## thallium bismuth sulfide [R-3m]
r²SCAN results
calculated smallest direct gap: 0.725 eV
observed: band gap 0.4 eV

## Cl1 Cr1 O4 Sr2 [Pbcm]
r²SCAN+U results
density: 3.90 g/cm³
energy above competing phases: -24 meV/atom

## Heusler ScNi2Sn
r²SCAN results
density: 7.80 g/cm³
cohesive energy: 4.68 eV/atom
states at Fermi level: 0.57 per eV per atom

## Si5H3Cl [P3]
a calculation of effective masses (r²SCAN on HSE06+D3's structure, without spin-orbit coupling) results
hole mass in the lightest direction: 0.49 mₑ
hole mass in the heaviest direction: 31.35 mₑ
holes' distance to the next band at their edge: 0.02 eV
electrons' least distance to the next band, among the states near their edge: 0.79 eV
holes' least distance to the next band, among the states near their edge: 0.00 eV

## C15 TaV2 [Fd-3m], +2% biaxial strain in the (001) plane
GGA-PBE results
density of states within about 0.2 eV of the Fermi level: 1.236 states/eV per atom

## Zn(SeCN)2 [P41212]
r²SCAN results
static dielectric constant: 4.2

## lithium chromium oxide [Fd-3m]
r²SCAN+U results
formation energy: -2.41 eV per atom

## Br2 F1 Y1 [P63/mmc], point defect Se_Br
r²SCAN+rVV10, against HSE06's band edges results
defect's deepest level, from the nearer band edge: 1.97 eV
defect's acceptor level, above the valence-band top: 1.97 eV

## calcium cyanamide [R-3m], under biaxial strain of +0.75% in the (0001) plane
GGA-PBEsol results
lowest optical phonon at the zone centre (negative if imaginary): 246.6 cm⁻¹

## H1 Li5 O3 [P21]
r²SCAN results
density: 1.94 g/cm³
energy above competing phases: 43 meV/atom
cohesive energy: 3.91 eV/atom

## ordered ZrI0.5Br0.5Cl [Pm]
r²SCAN+rVV10 results
magnetic moment: 0.00 μB per atom

## zincblende zinc(II) sulfide, at p = 3 GPa
AM05 results
volume: 18.6 Å³ per atom
observed: ZnS (F-43m) at ambient pressure: volume 19.78 Å³/atom (diffraction)

## Ca1 I4 Sn1 [Pmm2]
HSE06 results
calculated least direct gap: 2.02 eV

## F13 Na5 Zr2 [C2/m]
HSE06 results
calculated least direct gap: 8.61 eV

## Al1 B1 P2 [R3m]
r²SCAN results
volume: 16.0 Å³ per atom

## Bi1 I2 Sn1 [R-3m]
r²SCAN+rVV10 results
density: 6.06 g/cm³
cohesive energy: 2.59 eV/atom